C$_3$H$_9$Br$_2$IS (space group C2/c, No. 15), P = 4 GPa by r2SCAN meta-GGA => volume per atom 12.1 Å³/atom [observed: C3H9Br2IS (C2/c) at ambient pressure: volume 15.46 Å³/atom (293 K, diffraction)]
Sn3Bi2Se6 (space group P-31m) by r2SCAN+rVV10 => volume per atom 29.1 Å³/atom
FrCsAgGaCl6 (space group F-43m) by PBEsol+SOC => volume per atom 26.3 Å³/atom
Ti$_2$TaSn (space group P4$_2$/mmc, No. 131) by r2SCAN+SOC => volume per atom 18.1 Å³/atom
Pb$_4$SnS$_3$Se$_2$ (space group I4/mmm, No. 139) by DFT (PBEsol) => volume per atom 26.4 Å³/atom
In$_3$CrF$_6$ (space group R$\bar{3}$, No. 148) by r2SCAN+U => volume per atom 16.5 Å³/atom
diamond (C) by r2SCAN meta-GGA => volume per atom 5.6 Å³/atom [observed: volume 5.67 Å³/atom (323 K, diffraction)]
Rb4PbP2Se8 (space group Ibam) by r2SCAN+rVV10 => volume per atom 30.7 Å³/atom
Co$_{21}$Ga$_{0.5}$Hf$_{1.5}$B$_6$ (space group Fm$\bar{3}$m, No. 225), random alloy by r2SCAN meta-GGA => volume per atom 10.0 Å³/atom
LiSr$_{15}$(O$_2$)$_{16}$ (space group P1, No. 1) by r2SCAN0 => volume per atom 14.1 Å³/atom
fluorite-type NiSi$_2$ by GFN1-xTB (tight binding) => volume per atom 15.0 Å³/atom [observed: volume 13.17 Å³/atom (diffraction)]
La$_2$AgAu (space group R$\bar{3}$m, No. 166) by AM05 => volume per atom 29.3 Å³/atom
Hg2Zn3S2Te3 (space group R3m), +0.5% biaxial strain in the (10-10) plane by Stillinger-Weber (force field) => volume per atom 26.8 Å³/atom
Sc$_{16}$ZnGa$_7$Al$_8$ (space group Fm$\bar{3}$m, No. 225) by r2SCAN meta-GGA => volume per atom 18.9 Å³/atom
güggenite (Cu$_2$MgO$_3$) by r2SCAN+U => volume per atom 9.9 Å³/atom [observed: volume 9.94 Å³/atom (diffraction)]
FeTaSe$_4$ (space group P2/m, No. 10) by r2SCAN+rVV10 => volume per atom 22.3 Å³/atom
Ba$_2$PtAu (space group R3m, No. 160) by r2SCAN meta-GGA => volume per atom 40.4 Å³/atom
IrPd$_4$Pt$_4$ (space group I4/mmm, No. 139) by r2SCAN meta-GGA => volume per atom 15.0 Å³/atom
AgSnTeSe (space group R-3m) by r2SCAN+rVV10 => volume per atom 26.8 Å³/atom
AsSeBr (space group P21/m) by vdW-DF3-opt2 => volume per atom 26.5 Å³/atom
ordered In$_{0.5}$Ga$_{0.25}$Al$_{0.25}$Se (space group C2, No. 5) by PET-MAD-S 1.6 (machine-learned potential) => volume per atom 28.1 Å³/atom
MgPbSe$_2$ (space group P$\bar{3}$m1, No. 164) by PET-OMAD-S (machine-learned potential) => volume per atom 24.5 Å³/atom
Ti$_2$HfBi (space group P4/mmm, No. 123) by DFT (PBEsol) => volume per atom 19.5 Å³/atom
Li$_3$Tl$_3$MgBr$_8$ (space group R$\bar{3}$m, No. 166) by r2SCAN+rVV10 => volume per atom 28.1 Å³/atom